AlTaO<sub>4</sub> in I4<sub>1</sub>md, #109 by DFT-r2SCAN → C<sub>V</sub> at 50 K 10.8 J/(mol K), C<sub>V</sub> at 100 K 33.6 J/(mol K), C<sub>V</sub> at 200 K 78.6 J/(mol K), C<sub>V</sub> at 298 K 105.6 J/(mol K), C<sub>V</sub> at 600 K 135.6 J/(mol K), C<sub>V</sub> at 1000 K 144.0 J/(mol K); vs experimental value: AlTaO4 (C2/m): heat capacity 97.08 J/(mol K) (polycrystal, 273 K, DSC)
Rb<sub>2</sub>CaP<sub>2</sub>O<sub>6</sub> in R-3m, #166 by DFT-r2SCAN → C<sub>V</sub> at 50 K 54 J/(mol K), C<sub>V</sub> at 100 K 111 J/(mol K), C<sub>V</sub> at 200 K 170 J/(mol K), C<sub>V</sub> at 298 K 201 J/(mol K), C<sub>V</sub> at 600 K 245 J/(mol K), C<sub>V</sub> at 1000 K 263 J/(mol K)
Cs₂CeCl₆ (cesium hexachlorocerate(IV)) in P3̄m1 by r2SCAN+rVV10 → C<sub>V</sub> at 50 K 117.0 J/(mol K), C<sub>V</sub> at 100 K 171.9 J/(mol K), C<sub>V</sub> at 200 K 206.1 J/(mol K), C<sub>V</sub> at 298 K 216.0 J/(mol K), C<sub>V</sub> at 600 K 222.3 J/(mol K), C<sub>V</sub> at 1000 K 224.1 J/(mol K)
InGeSe in R-3m, #166 by r2SCAN+rVV10 → C<sub>V</sub> at 50 K 27.3 J/(mol K), C<sub>V</sub> at 100 K 50.4 J/(mol K), C<sub>V</sub> at 200 K 66.6 J/(mol K), C<sub>V</sub> at 298 K 70.8 J/(mol K), C<sub>V</sub> at 600 K 73.8 J/(mol K), C<sub>V</sub> at 1000 K 74.4 J/(mol K)
RhP3 in Im-3 by DFT-r2SCAN → C<sub>V</sub> at 50 K 6.4 J/(mol K), C<sub>V</sub> at 100 K 28.8 J/(mol K), C<sub>V</sub> at 200 K 66.0 J/(mol K), C<sub>V</sub> at 298 K 81.6 J/(mol K), C<sub>V</sub> at 600 K 94.8 J/(mol K), C<sub>V</sub> at 1000 K 98.0 J/(mol K)
trechmannite (AgAsS<sub>2</sub>) by DFT-r2SCAN → C<sub>V</sub> at 50 K 37.6 J/(mol K), C<sub>V</sub> at 100 K 63.2 J/(mol K), C<sub>V</sub> at 200 K 85.2 J/(mol K), C<sub>V</sub> at 298 K 92.4 J/(mol K), C<sub>V</sub> at 600 K 97.6 J/(mol K), C<sub>V</sub> at 1000 K 99.2 J/(mol K)
Fe2InSnO6 in P1 by r2SCAN+U → C<sub>V</sub> at 50 K 24 J/(mol K), C<sub>V</sub> at 100 K 76 J/(mol K), C<sub>V</sub> at 200 K 155 J/(mol K), C<sub>V</sub> at 298 K 195 J/(mol K), C<sub>V</sub> at 600 K 233 J/(mol K), C<sub>V</sub> at 1000 K 243 J/(mol K)
AgCu<sub>2</sub>NbSe<sub>4</sub> in P-42m, #111 by r2SCAN+rVV10 → C<sub>V</sub> at 50 K 68.0 J/(mol K), C<sub>V</sub> at 100 K 132.8 J/(mol K), C<sub>V</sub> at 200 K 176.8 J/(mol K), C<sub>V</sub> at 298 K 188.8 J/(mol K), C<sub>V</sub> at 600 K 196.8 J/(mol K), C<sub>V</sub> at 1000 K 198.4 J/(mol K)
double perovskite Sr<sub>2</sub>HoRuO<sub>6</sub> by DFT-r2SCAN → C<sub>V</sub> at 50 K 41 J/(mol K), C<sub>V</sub> at 100 K 100 J/(mol K), C<sub>V</sub> at 200 K 170 J/(mol K), C<sub>V</sub> at 298 K 203 J/(mol K), C<sub>V</sub> at 600 K 235 J/(mol K), C<sub>V</sub> at 1000 K 244 J/(mol K)
Zr₂Ni₂AlBi in I-42d by DFT-r2SCAN → C<sub>V</sub> at 50 K 32.4 J/(mol K), C<sub>V</sub> at 100 K 85.8 J/(mol K), C<sub>V</sub> at 200 K 127.2 J/(mol K), C<sub>V</sub> at 298 K 138.6 J/(mol K), C<sub>V</sub> at 600 K 147.0 J/(mol K), C<sub>V</sub> at 1000 K 148.8 J/(mol K)
Ba<sub>3</sub>Sc<sub>2</sub>WO<sub>9</sub> in P-3m1, #164 by DFT-r2SCAN → C<sub>V</sub> at 50 K 61 J/(mol K), C<sub>V</sub> at 100 K 148 J/(mol K), C<sub>V</sub> at 200 K 253 J/(mol K), C<sub>V</sub> at 298 K 303 J/(mol K), C<sub>V</sub> at 600 K 352 J/(mol K), C<sub>V</sub> at 1000 K 366 J/(mol K)
Ti<sub>3</sub>ZnN in Cmcm, #63 by DFT-r2SCAN → C<sub>V</sub> at 50 K 13.5 J/(mol K), C<sub>V</sub> at 100 K 48.0 J/(mol K), C<sub>V</sub> at 200 K 88.0 J/(mol K), C<sub>V</sub> at 298 K 104.0 J/(mol K), C<sub>V</sub> at 600 K 118.5 J/(mol K), C<sub>V</sub> at 1000 K 122.5 J/(mol K)
YAg<sub>3</sub>Sc<sub>2</sub>Se<sub>6</sub> in C2/m, #12 by DFT-r2SCAN → C<sub>V</sub> at 50 K 144 J/(mol K), C<sub>V</sub> at 100 K 232 J/(mol K), C<sub>V</sub> at 200 K 278 J/(mol K), C<sub>V</sub> at 298 K 289 J/(mol K), C<sub>V</sub> at 600 K 296 J/(mol K), C<sub>V</sub> at 1000 K 299 J/(mol K)
K<sub>2</sub>AlF<sub>5</sub> in P4/mmm, #123 by DFT-r2SCAN → C<sub>V</sub> at 50 K 43.2 J/(mol K), C<sub>V</sub> at 100 K 89.6 J/(mol K), C<sub>V</sub> at 200 K 142.4 J/(mol K), C<sub>V</sub> at 298 K 166.4 J/(mol K), C<sub>V</sub> at 600 K 189.6 J/(mol K), C<sub>V</sub> at 1000 K 196.0 J/(mol K)
Mg6HfO8 in Fm-3m by DFT-r2SCAN → C<sub>V</sub> at 50 K 20 J/(mol K), C<sub>V</sub> at 100 K 86 J/(mol K), C<sub>V</sub> at 200 K 216 J/(mol K), C<sub>V</sub> at 298 K 285 J/(mol K), C<sub>V</sub> at 600 K 348 J/(mol K), C<sub>V</sub> at 1000 K 364 J/(mol K)
Sr3CuIrO6 in C2/c by DFT-r2SCAN → C<sub>V</sub> at 50 K 43 J/(mol K), C<sub>V</sub> at 100 K 111 J/(mol K), C<sub>V</sub> at 200 K 191 J/(mol K), C<sub>V</sub> at 298 K 228 J/(mol K), C<sub>V</sub> at 600 K 261 J/(mol K), C<sub>V</sub> at 1000 K 270 J/(mol K)